Computed values

DFT-r2SCAN predicts that In6SbO12 (R-3) has a n(Sb 5p) per atom summed over filled states of 1.1, an occupied Sb 5p band centre relative to EF of -4.13 eV, a n(O 2p) per atom summed over filled states of 4.9 and an occupied O 2p band centre relative to EF of -2.03 eV.
r²SCAN+D3(BJ) predicts that CSe2 (R-3c) has a calculated Eg of 2.4 eV.
DFT-r2SCAN predicts that Nowotny–Juza LiMgAs (remark: signs depend on the cell's orientation) has a r41 Pockels coefficient of 1.80 pm/V.
Experimentally, Rh2FeSn (I4/mmm) has a = 4.15, c = 6.91 Å. DFT-HSE06 predicts that Rh2FeSn (I4/mmm) has a unit cell dimension a of 4.153 Å and a unit cell dimension c of 6.914 Å.
DFT-r2SCAN gives orthorhombic Sr₃Zn₂In (#65) an orbital-resolved DOS at EF for Sr 4d (eV⁻¹ per Sr atom) of 0.65, an orbital-resolved DOS at EF for Zn 3d (eV⁻¹ per Zn atom) of 0.004, an orbital-resolved DOS at EF for In 5s (eV⁻¹ per In atom) of 0.046 and an orbital-resolved DOS at EF for In 5p (eV⁻¹ per In atom) of 0.73.
DFT-r2SCAN gives Ca5V3O12F (P-1) a ΔHf of -3.2 eV/atom.
DFT-r2SCAN predicts that rhombohedral Ca₂Pd₃Bi (#166) has a Ca-site Vzz of -0.48 ×10²¹ V/m², a Ca-site field-gradient asymmetry parameter of 0.00, a magnitude of CQ(Ca) of 0.478 MHz, a maximum calcium nuclear quadrupole resonance (NQR) frequency of 0.102 MHz, a Pd-site Vzz of -7.80 ×10²¹ V/m² and a Pd-site field-gradient asymmetry parameter of 0.01.
DFT-r2SCAN predicts that orthorhombic BaCu₂Ge₃O₉·H₂O (#63) has a V/N of 12 Å^3/atom.
r²SCAN+rVV10 predicts that monoclinic PtP₂S₆ (#5) has a ΔE_hull of 8 meV/atom, a cohesive energy per atom of 3.82 eV/atom, a ρ_calc of 4.00 g/cm3 and a formation energy E_f calculated with spin–orbit coupling (SOC) of -0.298 eV/atom.
DFT-r2SCAN predicts that a neutral Zr vacancy (V_Zr) in cubic Zr₆Ru₇Ga₁₆ (#225) (Zr-rich) has an E_f (unrelaxed) of 3.10 eV and a change in total magnetic moment of 0.0 μB.
DFT-PBEsol predicts that a Co-on-Zn substitution (Co_Zn) in tetragonal Sr₂ZnTe₂F₂ (#115) (1 in 4) has a net spin magnetization integrated over the cell of 3 μB and a highest spin magnetic moment among all atomic sites of 2.044 μB.
r²SCAN+rVV10 gives the tetragonal MoO₂ (101)/CaPdF₆ (01-12) interface a shortest film–substrate distance of 1.85 Å and an interface dipole Δ of -3.57 eV.
DFT-HSE06 predicts that a Mg-on-Ga substitution (Mg_Ga) in monoclinic ordered Ga₀.₁₂₅Al₀.₈₇₅N (#8) (remark: further charges may be stable) has a trap level Et − Ev (0/-) of 0.67 eV and a trap depth Ec − Et (0/-) of 4.56 eV.
r²SCAN+SOC gives tetragonal TiMnAu₄ (#123) a MAE per unit volume of 4.60 MJ/m³, a magnetic anisotropy energy (MAE) of 2.9 meV per magnetic atom, an anisotropy field of 30 T, a magnetic hardness parameter √(K/(μ₀M_s²)) of 6.31, an upper limit of the energy product of 29 kJ/m³ and a magnetization due to electron spin of 0.38 T.
DFT-r2SCAN predicts that ullmannite-type IrSbSe(110) (Se-terminated, with Ir₂SbSe beneath) has an occupied surface-state energy referenced to the valence band top of 0.42 eV, an empty surface state depth below EC of 0.89 eV and a mean of the two principal surface stresses (tension positive) of 0.6 N/m.
DFT-PBEsol predicts that monoclinic AgFe₂GaTe₄ (#5) has a N(E) within ~0.4 eV of EF of 0.958 states/eV per atom, an electron spin polarization in an energy window around EF of -51.42 %, a highest spin magnetic moment among all atomic sites of 2.882 μB and a ΔE relative to the I-42m configuration of -2.587 meV/atom.
DFT-PBEsol gives monoclinic KAgO₂ (#15) (+1.5% biaxial strain in the (001) plane) a strain energy per atom of 1.223 meV/atom and an avg. in-plane stress (+ = tension) of 0.639 GPa.
DFT-r2SCAN predicts that trigonal CoIrSb₂ (#164) has a total magnetic moment per atom of 0.0 μ_B/atom.
DFT-r2SCAN gives SrMnSn (P4/nmm) an rms atomic displacement of strontium per Cartesian direction at 0 K of 0.045 Å, an rms atomic displacement of manganese per Cartesian direction at 0 K of 0.050 Å and an rms atomic displacement of tin per Cartesian direction at 0 K of 0.040 Å.
DFT-r2SCAN gives tetragonal VFeRh₄Zn₂ (#123) a plasma frequency of 1.96 eV, an rms electron group velocity at EF of 3.13 ×10⁵ m/s, a ρλ of 44.1 ×10⁻¹⁶ Ω m², a lowest Drude plasma frequency of 1.79 eV, an ωp,max of 2.03 eV and a ρλ product along the best axis of 42.3 ×10⁻¹⁶ Ω m².
DFT-r2SCAN gives monoclinic InGa₃Al₂Sb₆ (#8) an electron effective mass of 0.04 mₑ.
r²SCAN+rVV10 predicts that tetragonal Ga₅SbTe₂ (#121) has a V/N of 28 Å^3/atom.
DFT-r2SCAN gives tetragonal RbMn₆Ge₂ (#123) a ΔHf of -0.1 eV/atom.
r²SCAN+U+rVV10 gives Ag2NiBr6 (P21/c) a g(EF) of 0.38 per eV per atom.
an estimate of Ce³⁺'s light (r²SCAN+U ΔSCF and a learned potential's force constants, scaled to measurement) gives rhombohedral Gd₃YO₆ (#148) an est. Ce(III) 5d-to-4f transition energy in emission of 2.86 eV.
DFT-HSE06 gives monoclinic Rb₂PuI₄Br₂ (#12) a calculated Eg of 1.5 eV.
r²SCAN+rVV10 with HSE06 band edges predicts that P63/mmc BN(0001) on Fm-3m MgO(100) has a valence band offset (BN relative to MgO) of -0.223 eV and a conduction band offset (BN relative to MgO) of -1.40 eV.
DFT-r2SCAN predicts that monoclinic K₃Bi₂(AsO₄)₃ (#15) has a mean atoms-in-molecules (AIM) charge on K of 0.87 e, a mean atoms-in-molecules (AIM) charge on Bi of 2.08 e, a mean atoms-in-molecules (AIM) charge on As of 2.80 e and a mean atoms-in-molecules (AIM) charge on O of -1.26 e.
DFT-r2SCAN predicts that olivine-type NaErGeO₄ (at 600 K) has a 50% thermal conductivity accumulation frequency of 53 cm^-1 and a 90% thermal conductivity accumulation frequency of 153 cm^-1.
HSE06+SOC predicts that the AlP–GaPSb (Sb fraction 0.125) heterointerface, strained to GaP (110) has a conduction band offset (GaP₀.₈₇₅Sb₀.₁₂₅ relative to AlP) of 0.437 eV, a valence band offset (AlP relative to GaP₀.₈₇₅Sb₀.₁₂₅) of -1.06 eV, a calculated band gap Eg of AlP of 2.19 eV and a calculated band gap Eg of GaP₀.₈₇₅Sb₀.₁₂₅ of 1.57 eV.
r²SCAN+U gives monoclinic CaLaMo₂O₇ (#15) a ΔHf of -2.8 eV/atom.
DFT-r2SCAN predicts that Ce2O2S (P-3m1) has a calculated Eg of 0.0 eV.